1. NbPS (space group Immm), compare: mixture: GGA-PBEsol volume in PBEsol 15.78 Å³ per atom, formation energy in PBEsol -0.949 eV per atom [measured: volume = 16.08 Å³/atom (diffraction)]
2. yttrium iridium silicide YIrSi (space group #62), compare: mixture: GGA-PBEsol volume in PBEsol 17.51 Å³ per atom, formation energy in PBEsol -1.106 eV per atom
3. BeSiP$_{2}$ (space group #122), compare: mixture: GGA-PBEsol volume in PBEsol 16.47 Å³ per atom, formation energy in PBEsol -0.387 eV per atom